First-principles data

SevenNet-l3i5 (machine-learned potential) predicts that VRh7 in P-6m2 (on the lattice of VCo7) has a B$_0$ of 209 GPa.
PET-OMat-S (machine-learned potential) gives SrCrO$_2$ in P4/mmm (on the lattice of SrCuO2) a B$_0$ of 127 GPa.
DFT-r2SCAN predicts that LaCo$_2$GeSi in I4mm has a B$_0$ of 107 GPa.
r2SCAN+rVV10 predicts that SbClF$_6$ in C2/m has a B$_0$ of 18 GPa.
DFT-r2SCAN gives NaAlSi$_3$O$_8$ in P$\bar{1}$ a B$_0$ of 62 GPa. In the lab, it shows a bulk modulus of 56.9 GPa (albite, 298 K, adiabatic, Voigt-Reuss-Hill average).
DFT-PBEsol gives monoclinic Hg3STeSe in Cc, No. 9 a B$_0$ of 50 GPa.
HSEsol gives Cr3C2 in Pnma a B$_0$ of 234 GPa. Experimentally, it has a bulk modulus of 292 GPa (powder, synchrotron XRD in a diamond anvil cell to 44.5 GPa).
DFT-r2SCAN predicts that TiPdZn in P$\bar{3}$m1 has a B$_0$ of 148 GPa.